First-principles data

According to r2SCAN, Li₃Gd(BO₃)₂ in P2₁/c, #14 (at 600 K) has a κ_lat of 1.9 W/m·K, a phonon thermal conductivity of the isotopically pure crystal of 1.9 W/m·K, a phonon thermal conductivity κph in grains of size 100 nm of 1.7 W/m·K, a thermal diffusivity of the lattice of 0.55 mm²/s, a ρc_v of 3.40 MJ/(m³ K) and a Cv-weighted anharmonic phonon linewidth as % of frequency of 5.4.
At the r2SCAN level, BaMnSi₂S₆ in C2/c, #15 (at 600 K) shows a κ_lat of 0.84 W/m·K, a phonon thermal conductivity of the isotopically pure crystal of 0.84 W/m·K, a phonon thermal conductivity κph in grains of size 100 nm of 0.76 W/m·K, a thermal diffusivity of the lattice of 0.48 mm²/s, a ρc_v of 1.76 MJ/(m³ K) and a Cv-weighted anharmonic phonon linewidth as % of frequency of 6.8.
At the r2SCAN+rVV10 level, Sr₂ZnBiAs in P2₁/m, #11 (at 300 K) shows a κ_lat of 1.4 W/m·K, a phonon thermal conductivity of the isotopically pure crystal of 1.4 W/m·K, a phonon thermal conductivity κph in grains of size 100 nm of 1.0 W/m·K, a thermal diffusivity of the lattice of 1.1 mm²/s, a ρc_v of 1.28 MJ/(m³ K) and a Cv-weighted anharmonic phonon linewidth as % of frequency of 2.0.
At the r2SCAN+rVV10 level, BaAu2SnS4 in I222 (at 300 K) shows a κ_lat of 1.2 W/m·K, a phonon thermal conductivity of the isotopically pure crystal of 1.2 W/m·K, a phonon thermal conductivity κph in grains of size 100 nm of 0.93 W/m·K, a thermal diffusivity of the lattice of 0.82 mm²/s, a ρc_v of 1.48 MJ/(m³ K) and a Cv-weighted anharmonic phonon linewidth as % of frequency of 3.0.
At the r2SCAN level, PdSeO₄ in C2/c, #15 (at 300 K) shows a κL,a of 6.8 W/m·K, a phonon thermal conductivity along b of 2.0 W/m·K and a lattice thermal conductivity along the c axis of 6.5 W/m·K.
According to r2SCAN, half-Heusler ZrNiGe (at 600 K) has a κ_lat of 10 W/m·K, a phonon thermal conductivity of the isotopically pure crystal of 11 W/m·K, a phonon thermal conductivity κph in grains of size 100 nm of 7.6 W/m·K, a thermal diffusivity of the lattice of 4.1 mm²/s, a ρc_v of 2.43 MJ/(m³ K) and a Cv-weighted anharmonic phonon linewidth as % of frequency of 0.98.
At the r2SCAN level, Ba₂Cu(BO₃)₂ in C2/m, #12 (at 300 K) shows a κL,a of 2.0 W/m·K, a phonon thermal conductivity along b of 4.9 W/m·K and a lattice thermal conductivity along the c axis of 2.9 W/m·K.
According to r2SCAN, Ba₆Mg₁₁F₃₄ in P1̄, #2 (at 300 K) has a κL,a of 1.8 W/m·K, a phonon thermal conductivity along b of 1.8 W/m·K and a lattice thermal conductivity along the c axis of 1.8 W/m·K.
According to r2SCAN+U, CaNiRuO₆ in C2, #5 (at 600 K) has a κ_lat of 2.6 W/m·K, a phonon thermal conductivity of the isotopically pure crystal of 2.6 W/m·K, a phonon thermal conductivity κph in grains of size 100 nm of 2.3 W/m·K, a thermal diffusivity of the lattice of 0.81 mm²/s, a ρc_v of 3.20 MJ/(m³ K) and a Cv-weighted anharmonic phonon linewidth as % of frequency of 4.6.
At the r2SCAN level, KAuO₂ in Pmmm, #47 (at 300 K) shows a κ_lat of 11 W/m·K, a phonon thermal conductivity of the isotopically pure crystal of 11 W/m·K, a phonon thermal conductivity κph in grains of size 100 nm of 8.7 W/m·K, a thermal diffusivity of the lattice of 5.1 mm²/s, a ρc_v of 2.15 MJ/(m³ K) and a Cv-weighted anharmonic phonon linewidth as % of frequency of 2.3.
At the r2SCAN+U level, SnVO(PO₄) in P1̄, #2 (at 600 K) shows a κ_lat of 1.5 W/m·K, a phonon thermal conductivity of the isotopically pure crystal of 1.5 W/m·K, a phonon thermal conductivity κph in grains of size 100 nm of 1.4 W/m·K, a thermal diffusivity of the lattice of 0.52 mm²/s, a ρc_v of 2.91 MJ/(m³ K) and a Cv-weighted anharmonic phonon linewidth as % of frequency of 6.0.
According to r2SCAN, Ba₃Hf₂ZrO₉ in P3̄m1, #164 (at 300 K) has a κL,a of 6.0 W/m·K, a phonon thermal conductivity along b of 6.0 W/m·K and a lattice thermal conductivity along the c axis of 5.7 W/m·K.
At the r2SCAN level, Ho₂CuGe₄O₁₂ in P1̄, #2 (at 600 K) shows a κL,a of 2.1 W/m·K, a phonon thermal conductivity along b of 2.2 W/m·K and a lattice thermal conductivity along the c axis of 2.0 W/m·K.
At the r2SCAN level, SrV2O6 in Pnma (at 600 K) shows a κ_lat of 2.1 W/m·K, a phonon thermal conductivity of the isotopically pure crystal of 2.2 W/m·K, a phonon thermal conductivity κph in grains of size 100 nm of 2.0 W/m·K, a thermal diffusivity of the lattice of 0.71 mm²/s, a ρc_v of 3.01 MJ/(m³ K) and a Cv-weighted anharmonic phonon linewidth as % of frequency of 5.0.
At the r2SCAN+rVV10 level, ZnBeTe₂ in Pmc2₁, #26 (at 600 K) shows a κ_lat of 7.4 W/m·K, a phonon thermal conductivity of the isotopically pure crystal of 7.6 W/m·K, a phonon thermal conductivity κph in grains of size 100 nm of 4.1 W/m·K, a thermal diffusivity of the lattice of 4.6 mm²/s, a ρc_v of 1.60 MJ/(m³ K) and a Cv-weighted anharmonic phonon linewidth as % of frequency of 1.7.
According to r2SCAN, β-Yb₂Si₂O₇ (at 300 K) has a κL,a of 9.6 W/m·K, a phonon thermal conductivity along b of 5.9 W/m·K and a lattice thermal conductivity along the c axis of 7.7 W/m·K. When it is measured, the thermal conductivity is 5.5 W/(m K) (polycrystal, 295 K, steady-state thermoreflectance).
At the r2SCAN level, La6RhO12 in R-3 (at 600 K) shows a κL,a of 1.9 W/m·K, a phonon thermal conductivity along b of 1.9 W/m·K and a lattice thermal conductivity along the c axis of 2.3 W/m·K.
According to r2SCAN+U, ZnNiSnO₄ in Imma, #74 (at 300 K) has a κ_lat of 25 W/m·K, a phonon thermal conductivity of the isotopically pure crystal of 25 W/m·K, a phonon thermal conductivity κph in grains of size 100 nm of 9.5 W/m·K, a thermal diffusivity of the lattice of 8.7 mm²/s, a ρc_v of 2.81 MJ/(m³ K) and a Cv-weighted anharmonic phonon linewidth as % of frequency of 1.2.
According to r2SCAN, V3S4 in C2/m (at 300 K) has a κL,a of 11 W/m·K, a phonon thermal conductivity along b of 13 W/m·K and a lattice thermal conductivity along the c axis of 12 W/m·K.
At the r2SCAN level, LaZnSbO in P4/nmm (at 300 K) shows a κL,a of 4.8 W/m·K, a phonon thermal conductivity along b of 4.8 W/m·K and a lattice thermal conductivity along the c axis of 1.4 W/m·K.
At the r2SCAN level, Nb2C in Pnma (at 600 K) (remark: metallic, and in good metals electrons carry most of the heat; by r2SCAN, their part is 20 W/(m K) at 300 K; the lattice part leaves out scattering by electrons, so may be too high) shows a κL,a of 25 W/m·K, a phonon thermal conductivity along b of 75 W/m·K and a lattice thermal conductivity along the c axis of 24 W/m·K.
At the r2SCAN level, Li₂MgGeO₄ in Pmn2₁, #31 (at 600 K) shows a κL,a of 11 W/m·K, a phonon thermal conductivity along b of 5.2 W/m·K and a lattice thermal conductivity along the c axis of 8.9 W/m·K.
According to r2SCAN+U, pyroxene NaGe₂VO₆ (at 600 K) has a κL,a of 2.3 W/m·K, a phonon thermal conductivity along b of 2.6 W/m·K and a lattice thermal conductivity along the c axis of 3.3 W/m·K.
At the r2SCAN+rVV10 level, CuInSe2 in P-4m2 (at 300 K) shows a κ_lat of 7.9 W/m·K, a phonon thermal conductivity of the isotopically pure crystal of 7.9 W/m·K, a phonon thermal conductivity κph in grains of size 100 nm of 3.4 W/m·K, a thermal diffusivity of the lattice of 4.8 mm²/s, a ρc_v of 1.64 MJ/(m³ K) and a Cv-weighted anharmonic phonon linewidth as % of frequency of 3.9. As measured, CuInSe2 (I-42d) has a thermal conductivity of 3.7 W/(m K) (298 K).
At the r2SCAN level, takedaite (Ca₃(BO₃)₂) (at 300 K) shows a κ_lat of 2.1 W/m·K, a phonon thermal conductivity of the isotopically pure crystal of 2.2 W/m·K, a phonon thermal conductivity κph in grains of size 100 nm of 2.0 W/m·K, a thermal diffusivity of the lattice of 0.85 mm²/s, a ρc_v of 2.44 MJ/(m³ K) and a Cv-weighted anharmonic phonon linewidth as % of frequency of 4.1.
At the r2SCAN level, La₂AgP₂O in C2/m, #12 (at 600 K) shows a κ_lat of 1.5 W/m·K, a phonon thermal conductivity of the isotopically pure crystal of 1.5 W/m·K, a phonon thermal conductivity κph in grains of size 100 nm of 1.2 W/m·K, a thermal diffusivity of the lattice of 0.76 mm²/s, a ρc_v of 1.91 MJ/(m³ K) and a Cv-weighted anharmonic phonon linewidth as % of frequency of 5.0.
At the r2SCAN+U level, CrSnO₄ in C2/m, #12 (at 600 K) shows a κL,a of 8.6 W/m·K, a phonon thermal conductivity along b of 12 W/m·K and a lattice thermal conductivity along the c axis of 17 W/m·K.
At the r2SCAN+rVV10 level, Pt2IrO6 in C2/m (at 300 K) shows a κ_lat of 110 W/m·K, a phonon thermal conductivity of the isotopically pure crystal of 110 W/m·K, a phonon thermal conductivity κph in grains of size 100 nm of 44 W/m·K, a thermal diffusivity of the lattice of 43 mm²/s, a ρc_v of 2.51 MJ/(m³ K) and a Cv-weighted anharmonic phonon linewidth as % of frequency of 0.27.
At the r2SCAN+U level, Mn₃Cr₂Si₃O₁₂ garnet (at 300 K) shows a κ_lat of 3.1 W/m·K, a phonon thermal conductivity of the isotopically pure crystal of 3.3 W/m·K, a phonon thermal conductivity κph in grains of size 100 nm of 2.7 W/m·K, a thermal diffusivity of the lattice of 1.1 mm²/s, a ρc_v of 2.80 MJ/(m³ K) and a Cv-weighted anharmonic phonon linewidth as % of frequency of 2.5.
According to r2SCAN, scheelite ZrGeO₄ (at 300 K) has a κL,a of 15 W/m·K, a phonon thermal conductivity along b of 15 W/m·K and a lattice thermal conductivity along the c axis of 9.5 W/m·K.
At the r2SCAN+rVV10 level, CsCoScSe₃ in Cmcm, #63 (at 300 K) shows a κ_lat of 2.2 W/m·K, a phonon thermal conductivity of the isotopically pure crystal of 2.2 W/m·K, a phonon thermal conductivity κph in grains of size 100 nm of 1.7 W/m·K, a thermal diffusivity of the lattice of 1.5 mm²/s, a ρc_v of 1.47 MJ/(m³ K) and a Cv-weighted anharmonic phonon linewidth as % of frequency of 1.7.
At the r2SCAN level, V₄Fe₂Si₅ in Ibam, #72 (at 600 K) (remark: metallic, and in good metals electrons carry most of the heat; the lattice part leaves out scattering by electrons, so may be too high) shows a κL,a of 4.0 W/m·K, a phonon thermal conductivity along b of 4.3 W/m·K and a lattice thermal conductivity along the c axis of 6.0 W/m·K.